Calculated properties

Calculations on C$_{5}$Ca$_{4}$Ni$_{3}$ (C2/m) with r²SCAN+SOC (remark: The undoped crystal's own electrons and holes change the coefficient by 10 μV/K or more up to 10²¹ per cm³ at 300 K, up to 10²¹ at 600 K and up to 10²¹ at 900 K, and the second set's often at heavier doping and lower temperature too. Those values, of which some even have their sign reversed, hang on the overlap, and on giving electrons and holes the same relaxation time. r2SCAN can close a real gap. HSE06 gives these bands no gap) yield a undoped conductivity over relaxation time (third, 300 K) of 19 ×10¹⁸ per Ω m s, a undoped conductivity over relaxation time (third, 600 K) of 19 ×10¹⁸ per Ω m s and a undoped conductivity over relaxation time (third, 900 K) of 20 ×10¹⁸ per Ω m s.
Calculations on MnNi2Rh (I-4m2) with r2SCAN yield a unscreened plasma energy of free electrons of 3.57 eV, a least unscreened plasma energy over polarisations of 3.35 eV, a plasmonic quality −ε1/ε2 at 633 nm of 0.24, a sunlight absorbed by an opaque piece of 31 %, a daylight through a 10 nm film of 14 % and a width of hyperbolic range of 0.00 eV.
Calculations on MnHf(AsO4)2 (I-4m2) with r²SCAN+U and HSE06 yield a highest polar longitudinal frequency of 941 cm-1.
With r²SCAN-L, we obtain for rhombohedral SbI3 (R-3) a volume of 45.0 Å³/atom. Measurements on it find a volume of 42.20 Å³/atom (diffraction).
Calculations on hole transport in orthorhombic potassium thioantimonate with HSE06+SOC yield a highest power factor over relaxation time (300 K) of 11 ×10¹⁰ W/(m K² s), a highest power factor over relaxation time (600 K) of 20 ×10¹⁰ W/(m K² s) and a highest power factor over relaxation time (900 K) of 23 ×10¹⁰ W/(m K² s).
With r²SCAN+rVV10, we obtain for C$_{28}$H$_{30}$N$_{4}$O$_{4}$ (P$\bar{1}$) a mean Bader charge (C) of 0.26 e, a mean Bader charge (H) of 0.09 e, a mean Bader charge (O) of -1.19 e and a mean Bader charge (N) of -1.32 e.
Calculations on a F interstitial ($\mathrm{F_{i}}$) in CdHgTe$_{2}$ (P$\bar{4}$m2) with r²SCAN+rVV10, against HSE06's band edges yield a defect's donor level, below the conduction-band bottom of 0.67 eV, a defect's acceptor level, above the valence-band top of 0.05 eV and a defect's deepest level, from the nearer band edge of 0.05 eV.
With r2SCAN, we obtain for a Hf atom occupying a Ta lattice site ($\mathrm{Hf_{Ta}}$) in GeMn$_{2}$Ta (P4/mmm) (1 in 8) a density of states within about 0.4 eV of the Fermi level of 0.451 states/eV per atom, a net spin moment of the cell of 8.791 μB and a largest spin moment on one atom of 0.756 μB.
With r²SCAN+SOC, we obtain for electron carriers in AuS$_{2}$Sb$_{2}$ (P2$_{1}$/m) (remark: The undoped crystal's own electrons and holes change the coefficient by 10 μV/K or more up to 10²⁰ per cm³ at 300 K, up to 10²¹ at 600 K and up to 10²¹ at 900 K, and the second set's often at heavier doping and lower temperature too. Those values, of which some even have their sign reversed, hang on the overlap, and on giving electrons and holes the same relaxation time. r2SCAN can close a real gap. HSE06 gives these bands no gap) a Seebeck coefficient at 600 K (doping 1e+18 per cm³) of 5 μV/K, a Seebeck coefficient at 600 K (doping 1e+19 per cm³) of 5 μV/K, a Seebeck coefficient at 600 K (doping 1e+20 per cm³) of 5 μV/K and a Seebeck coefficient at 600 K (doping 1e+21 per cm³) of 1 μV/K.
Calculations on CF$_{2}$O$_{3}$S$_{2}$ (P3$_{1}$21) with r²SCAN+D3(BJ) yield a formation energy of -0.99 eV/atom.
Calculations on Ca$_{2}$SbSe (C2/m) with r²SCAN+rVV10 yield a states at Fermi level with spin-orbit coupling of 0.29 per eV per atom.
With r2SCAN, we obtain for Ta5Ru6Cu (Immm) a bulk modulus of 266 GPa.
Calculations on amorphous tin indium tungsten oxide (Sn$_{0.8}$In$_{0.12}$W$_{0.08}$O$_{2.02}$) with r²SCAN+rVV10 (remark: a learned potential made the glass) yield a harmonic heat capacity (500 K) of 0.430 J/(g K) and a harmonic heat capacity (600 K) of 0.445 J/(g K).
Calculations on Co$_{2}$IrMn (P4/nmm) with r2SCAN yield a formation energy of -0.13 eV/atom.
Calculations on Sc3Ag4Ga2 (C2/m) with r2SCAN yield an electrons per atom (filled shells, Sc 3d) of 1.8, a band centre from the Fermi level (filled shells, Sc 3d) of -1.86 eV, an electrons per atom (filled shells, Ag 4d) of 9.7, a band centre from the Fermi level (filled shells, Ag 4d) of -5.31 eV, an electrons per atom (filled shells, Ga 4s) of 1.4 and a band centre from the Fermi level (filled shells, Ga 4s) of -6.65 eV.
Calculations on the P6$_{3}$/mmc C(0001)/F$\bar{4}$3m SiGe(110) interface with r²SCAN+rVV10 (remark: this method failed a lab check: work of separation) yield a work of separation of 0.25 J/m².